Simulation summary

spinel cadmium chromium sulfide by DFT (r2SCAN) → spin moment at the Cr site 2.80 μ_B [expt.: ordered moment = 3 μB (normal cubic spinel, single crystal, for Cr, 2 K, SQUID magnetometry)]